DFT results

HSE06, of the electrons alone, at long wavelengths gives Sc(CN2)F [C2/c] an optical anisotropy Δn of 0.638 and an optical refractive index of 1.820.
PBEsol+DMFT at 600 K, paramagnetic gives Li2TiS2 [P-3m1] (double counting: following, kelvin: 600) a DMFT band gap in the paramagnetic phase of 0.3 eV, a largest screened local moment along one axis from paramagnetic DMFT of 1.9 μ_B and a maximum root-mean-square z component of the instantaneous local moment in DMFT of 2.08 μ_B.
PBEsol+DMFT at 600 K with a fixed double counting gives LiCo3Rh4 [Im-3m] (double counting: fixed, kelvin: 600) a relative DMFT spectral weight of the magnetic ions at the poorer gap edge (taken as 0 for no gap or a gap set by a wide band) of 0.0 %.
EAM (force field) gives TiMoCo [Ima2] (under biaxial strain of -1.2% in the (100) plane) an elastic strain energy of 4.006 meV atom⁻¹ and a mean in-plane stress (negative in compression) of -3.630 GPa.
HSE06@PBE gives 2H-ZnS (uniaxial strain ∥ [0001]: +0.5%) a theoretical energy gap of 3.45 eV. In experiments on unstrained ZnS (2H, P63mc), the band gap is 3.91 eV (2 K, gap at Gamma).
DFT (LDA) gives ScAlN2 [P-4m2] a hole effective mass m_h* harmonically averaged over directions of 1.846 m₀.
r2SCAN+rVV10 predicts that V3O2F4 [Pmn2_1] has a volume per atom of 11.2 Å^3/atom.
Boltzmann equation in PET-MAD, on a structure that the potential relaxed and DFT didn't gives Cs2Te3 [Cmc2_1] (temperature: 200) a directionally averaged lattice contribution to the thermal conductivity at 200 K (MLFF + BTE) of 0.44 W m⁻¹ K⁻¹, a lattice thermal conductivity along the most conductive direction at 200 K from the Boltzmann transport equation with a machine-learned potential of 0.51 W m⁻¹ K⁻¹, a lattice thermal conductivity along the least conductive direction at 200 K (BTE, machine-learned potential) of 0.39 W m⁻¹ K⁻¹, a highest-to-lowest directional ratio of lattice thermal conductivity κ_l at 200 K obtained by solving the BTE with a machine learning potential (MLP) of 1.32, a directionally averaged lattice thermal conductivity κ_L of the isotopically pure crystal at 200 K from the phonon BTE with an ML potential of 0.44 W m⁻¹ K⁻¹ and a phonon ⟨Γ/ω⟩ at 200 K (MLIP, BTE) of 3.3 %.
DFT (PBE) gives FeCo2B [Cmcm] a ρ_calc of 8.07 g/cc, a decomposition energy (negative if stable) of 20 meV atom⁻¹, a cohesive energy of the solid of 5.51 eV atom⁻¹ and an electronic density of states at the Fermi level N(E_F) of 0.98 per eV per atom.
DFT (r2SCAN) predicts that NaNiRuO4 [P-1] (remark: the magnetic order is undecided) has a net magnetization of 0.00 Bohr magnetons per atom.
LDA+U predicts that VNF [Cmmm] (remark: not the ground state) has a net magnetization of 0.33 Bohr magnetons per atom.
isotropic Eliashberg theory in PBEsol gives PtCu3Be4 [Im-3m] an isotropic Migdal–Eliashberg critical temperature of 2.7 K.
hybrid DFT (HSE06) predicts that Hg2HfF8 [Cc] has a theoretical energy gap of 4.38 eV.
DFT (PBEsol) predicts that La3GaH [Pm-3m] has a net magnetization of 0.00 Bohr magnetons per atom.
DFT (r2SCAN) predicts that SrNiP [P-6m2] has a ρ_calc of 4.95 g/cc, a cohesive energy of the solid of 4.23 eV atom⁻¹ and an electronic density of states at the Fermi level N(E_F) of 0.53 per eV per atom.
DFT (PBEsol) gives TaW [Pm-3m] a density of electronic states g(E) within roughly 0.4 eV on either side of the Fermi level of 0.746 states/eV per atom, a maximum zone-centre phonon frequency ω_max of the modelled cell of 197.4 1/cm and a ΔE_mix vs. Im-3m W and Im-3m Ta of -101.0 meV atom⁻¹.
DFT (PBE) predicts that AlB2-type YB2 has a ρ_calc of 5.06 g/cc, a cohesive energy of the solid of 6.14 eV atom⁻¹ and an electronic density of states at the Fermi level N(E_F) of 0.32 per eV per atom. Experimentally, it has a density of 5.05 g/cm³ (AlB2 type, calculated from the unit cell).
DFT (r2SCAN) gives PbSiTeO6 [P312] an enthalpy of formation of -1.77 eV atom⁻¹.
DFT (r2SCAN) gives PbMn7O12 [Im-3] a largest site-resolved magnetic moment of 3.36 μ_B, a spontaneous magnetization of 1.54 T and an unsigned degree of spin polarisation at E_F of 100 %. When PbMn7O12 (R-3) is measured, the ordered moment is 3.64 μB (for Mn, the largest of three sites' main Fourier components, at 1.5 K, by neutron diffraction, on a powder).
MEAM (force field) gives β-SiC a volume per atom of 10.4 Å^3/atom. Experiment gives SiC (F-43m) a volume of 10.35 Å³/atom (diffraction).
DFT (r2SCAN) predicts that NaY2PS2 [P-3m1] has a volume per atom of 22.8 Å^3/atom.
r2SCAN+rVV10 predicts that BaCu2Se2 [Pnma] has a volume per atom of 21.3 Å^3/atom. As measured, it has a volume of 21.75 Å³/atom (diffraction).
DFT (PBE) gives CaB6 [Pm-3m] a v_L (polycrystal) of 10.38 km/s, a S-wave velocity of the polycrystalline material of 5.900 km/s and an elastic Debye temperature θ_D of 900.6 K. As measured, it has a Debye temperature of 1085 K.
PET-OMAD-S (machine-learned potential) gives half-Heusler MgPtSb [F-43m] an arithmetic mean of the Voigt and Reuss shear moduli of 34.70 GPa, an E_Hill of 92.81 GPa, a C11 of 134.6 GPa, a C12 of 75.52 GPa, a C44 of 38.64 GPa and a Poisson's ratio ν_H in the Hill approximation of 0.338.